DFT results

* Ba3SrCa2W2O12 [P1]: r2SCAN meta-GGA NLO coefficient d$_{powder}$ 0.41 pm/V, maximum SHG coefficient d for parallel pump and harmonic polarizations 0.66 pm/V, Miller coefficient 0.013 pm/V
* Hg$_{2}$HfCl$_{5}$ [P-1]: r2SCAN+rVV10 Im ε$_{inter}$ at ħω = 0.5 eV 0.00, Im ε$_{inter}$ at ħω = 0.75 eV 0.00, Im ε$_{inter}$ at ħω = 1 eV 0.00, Im ε$_{inter}$ at ħω = 1.25 eV 0.00, Im ε$_{inter}$ at ħω = 1.5 eV 0.00, Im ε$_{inter}$ at ħω = 2 eV 0.34
* Pd$_{2}$Pt$_{5}$P$_{2}$ [P-1]: r2SCAN meta-GGA shortest Pt–P distance 2.33 Å, shortest Pd–P distance 2.39 Å
* CsKSrI4 [I4mm]: r2SCAN+rVV10 shifted to the HSE06 gap n$_{⊥c}$ (λ = 589 nm) 1.78, refractive index for 589 nm light polarised parallel to the c-axis 1.79
* RhF$_{3}$ [R-3c], (10-11) slab, top layer half a plane of Rh, then F, from the bulk band edges: r2SCAN meta-GGA surface EA 5.10 eV
* ZnMoN$_{2}$ [P6$_{3}$mc]: r2SCAN meta-GGA vibrational free energy at 50 K 75 meV atom⁻¹, vibrational free energy at 100 K 74 meV atom⁻¹, vibrational free energy at 200 K 67 meV atom⁻¹, vibrational free energy at 298 K 52 meV atom⁻¹, vibrational free energy at 600 K -25 meV atom⁻¹, vibrational free energy at 1000 K -181 meV atom⁻¹
* Ca$_{3}$Rh [P6$_{3}$/m]: r2SCAN meta-GGA Ca 3d partial density of states at the Fermi level per eV per Ca atom 0.30, Rh 4d partial density of states at the Fermi level per eV per Rh atom 0.17
* TlLaGeSe$_{4}$ [Pbca], $\mathrm{Zr_{La}}$: DD-RSH-CAM donor level (+/0) above E$_{v}$ 1.66 eV, donor level (+/0) below E$_{c}$ 0.55 eV, acceptor level (0/-) above E$_{v}$ 1.89 eV, acceptor level (0/-) below E$_{c}$ 0.32 eV
* AgBiO3 [R-3], (0001) surface, ending in Ag over 3 O: r2SCAN meta-GGA directionally averaged tensile surface stress -0.9 N/m
* Ca$_{2}$CuO$_{3}$ [Immm], at a pressure of 5 GPa: r2SCAN meta-GGA unit-cell parameter a 3.184 Å, lattice constant b 3.747 Å, length of lattice vector c 12.00 Å, density 4.449 g/cm³, mean NN distance 2.027 Å, shortest Ca–neighbor distance in the first coordination shell 2.281 Å; vs lab value: Ca2CuO3 (Immm): a = 3.259, b = 3.779, c = 12.239 Å (diffraction, on the paper's own axes); Ca2CuO3 (Immm) at ambient pressure: density 4.21 g/cm³ (single crystal, X-ray density)
* MgMnMo$_{2}$N$_{4}$ [P2/c], calculated at 600 K: r2SCAN meta-GGA phonon thermal conductivity 12 W/m-K, lattice contribution to thermal conductivity in the isotopically pure limit 13 W/m-K, κ$_{ph}$ with boundary scattering for 100 nm grains 11 W/m-K, thermal diffusivity due to phonons 3.3 mm²/s, volumetric specific heat at constant volume 3.79 MJ/(m³ K), heat-capacity-weighted phonon–phonon linewidth in per cent of frequency 1.3
* Au$_{5}$Al$_{2}$Sn$_{2}$ [P-1]: r2SCAN meta-GGA EFG tensor eigenvalue V$_{zz}$ for Al 1.94 ×10²¹ V/m², EFG asymmetry (Al) 0.58, size of the Al NMR quadrupolar coupling C$_{Q}$ 6.89 MHz, frequency of the uppermost Al NQR line 1.96 MHz, EFG tensor eigenvalue V$_{zz}$ for Sn -8.14 ×10²¹ V/m², EFG asymmetry (Sn) 0.78
* Cs$_{3}$Ta(O$_{2}$)$_{4}$ [I-42m]: r2SCAN meta-GGA formation energy -1.57 eV atom⁻¹
* ZrSnS3 [Pnma]: r2SCAN + spin-orbit coupling (remark: The undoped crystal's own electrons and holes change the coefficient by 10 μV/K or more up to 10¹⁸ per cm³ at 900 K, and the second set's often at heavier doping and lower temperature too. Those values hang on the gap, and on giving electrons and holes the same relaxation time. r2SCAN usually makes a gap too narrow. HSE06 gives these bands a gap of 1.52 eV) undoped Seebeck coefficient at 600 K in the density-of-states scattering model 276 μV/K, undoped Seebeck coefficient at 900 K in the density-of-states scattering model 89 μV/K
* Pb$_{6}$S$_{5}$ [C2/m]: r2SCAN+rVV10 fraction of incident sunlight absorbed by an opaque specimen 56 %, visible light transmission (VLT) through a 10 nm film 33 %, hyperbolic bandwidth 0.00 eV, average imaginary part of the interband relative permittivity (800–2500 nm) 22
* Ag$_{2}$GeS$_{3}$ [Cmc2$_{1}$]: r2SCAN+rVV10 density 4.85 g/cm³, energy relative to competing phases 13 meV atom⁻¹, cohesive energy of the solid 3.55 eV atom⁻¹; vs lab value: density 4.828 g/cm³ (orthorhombic, calculated from lattice parameters, X-ray)